Formula, Symmetry, Case, Functional, Remark, Volume [Å³ per atom], experiment
CuInGeS4, I-4, -, r²SCAN, -, 22.4, -
Mg6Ag5, Immm, -, r²SCAN, -, 19.2, -
MgHg2Te3, Cmc2_1, -, r²SCAN, -, 34.9, -
LaRuGeN, P4/nmm, -, TM, -, 17.2, -
SrMn3(P2O7)2, P21/c, -, r2SCAN+U, -, 12.3, "volume = 12.17 Å³/atom (293 K, diffraction)"
Ta5Ni4As4, I4/m, -, r²SCAN, -, 14.3, -
Ca5AuPb4, P4/mmm, -, r²SCAN, -, 28.3, -
Zr3NiO, Cmcm, -1% [100] uniaxial strain, PET-MAD-S 1.6 (machine-learned potential), -, 16.1, -
Pb4GeS2Se3, R-3m, biaxially strained by -1.5% in the (11-20) plane, SevenNet-l3i5 (machine-learned potential), -, 26.9, -
Sc6OsRu3Au2, I4mm, -, PET-OMAD-S (machine-learned potential), -, 16.8, -
Co4RhIr, F-43m, -, r²SCAN, -, 12.0, -
Li2Bi4Se7, P-3m1, -, r2SCAN+rVV10, -, 27.1, -
BAl2InN3P, Amm2, -, PET-OMat-S (machine-learned potential), -, 12.5, -
Y4CON2, R-3m, -, GGA-PBEsol, -, 14.7, -
CsCl-type CoZr, -, -, GGA-PBEsol, not the ground state, 15.5, volume = 16.29 Å³/atom (diffraction)
ZrSn2S2Se4, P3m1, -, HSE06+D3(BJ), -, 23.5, -
KNa2AsS4, I-42m, -, r2SCAN+rVV10, -, 25.3, -
AgSb, Fm-3m, -, GGA-PBEsol, -, 22.8, -
Sb3As, R-3m, -, optB86b-vdW, -, 29.1, -
K2Ca2Si2O7, P-31m, -, r²SCAN, -, 13.4, -
LiRuSe3, R-3, -, SevenNet-l3i5 (machine-learned potential), -, 19.9, -
Hf4WRu, P4/mmm, -, MACE-MPA-0 (machine-learned potential), -, 19.4, -
HgZn3STe3, P3m1, +1.6% biaxial strain in the (10-10) plane, Stillinger-Weber (force field), -, 27.5, -
SnGe3C2, P3m1, +1.6% biaxial strain in the (0001) plane, HSE, -, 17.3, -